Calculated properties

formula & space group & case & method & average volume per atom [Å³ per atom] & experimental value \\
\hline
monoclinic lanthanum orthoniobate & - & - & LDA & 13.2 & volume 13.85 Å³/atom (diffraction) \\
RbSc(SO4)2 & P-3 & - & r²SCAN & 15.2 & - \\
CrAsO$_{3}$ (chromic arsenite) & Pnma, No. 62 & - & GGA-PBE & 10.7 & - \\
ThOs$_{2}$Si$_{2}$ & I4/mmm, No. 139 & spin polarization neglected & r²SCAN & 17.4 & - \\